TlI₇ [Pbam] by r²SCAN+rVV10 => atomic volume 41 Å³ per atom
BeZnS₂ [P3m1], -1% uniaxial strain along [0001] by rSCAN => atomic volume 17 Å³ per atom
Sb₂Te₂S [R3̄m] by rev-vdW-DF2 => atomic volume 30 Å³ per atom
SrZn₂Sb₂ [P3̄m1], +3% biaxial strain in the (0001) plane by r²SCAN => atomic volume 28 Å³ per atom; vs lab value: unstrained SrZn2Sb2 (P-3m1): volume = 27.06 Å³/atom (diffraction)
MgCdCr4O8 [F-43m] by r²SCAN+U => atomic volume 11 Å³ per atom
Ca₂PdAu [Amm2] by r²SCAN => atomic volume 24 Å³ per atom
La2SbP [P4/mmm] by TPSS => atomic volume 31 Å³ per atom
Li₂AuSn [F4̄3m] by PBEsol => atomic volume 17 Å³ per atom; vs lab value: volume = 16.68 Å³/atom (diffraction)
LiCuTe [P4/nmm] by r²SCAN+D4 => atomic volume 19 Å³ per atom
CaZn₂P₂ [P3̄m1] by r²SCAN+rVV10 => atomic volume 19 Å³ per atom; vs lab value: volume = 19.31 Å³/atom (diffraction)
PaXeF₇ [P1] by r²SCAN+D4 => atomic volume 17 Å³ per atom
InWO₄ [P1̄] by r²SCAN => atomic volume 12 Å³ per atom